Reported measurements

Task: give the experimental result for H4C2SN4 (P21/c, 44 atoms per cell, 100 K, diffraction).
Answer: unit cell volume 450.7 Å³

Q: What unit cell volume has been measured for Pb3Si2O7 (R-3c, hexagonal axes, 216 atoms per cell, powder, Guinier X-ray diffraction)?
A: 3439 Å³.

Q: What unit cell volume has been measured for AlPO4 (P3121, 18 atoms per cell, 298 K, X-ray powder diffraction)?
A: 231.9 Å³.

Q: What unit cell volume has been measured for H9C3NClO (P-1, 60 atoms per cell, 293 K, diffraction)?
A: 540.2 Å³.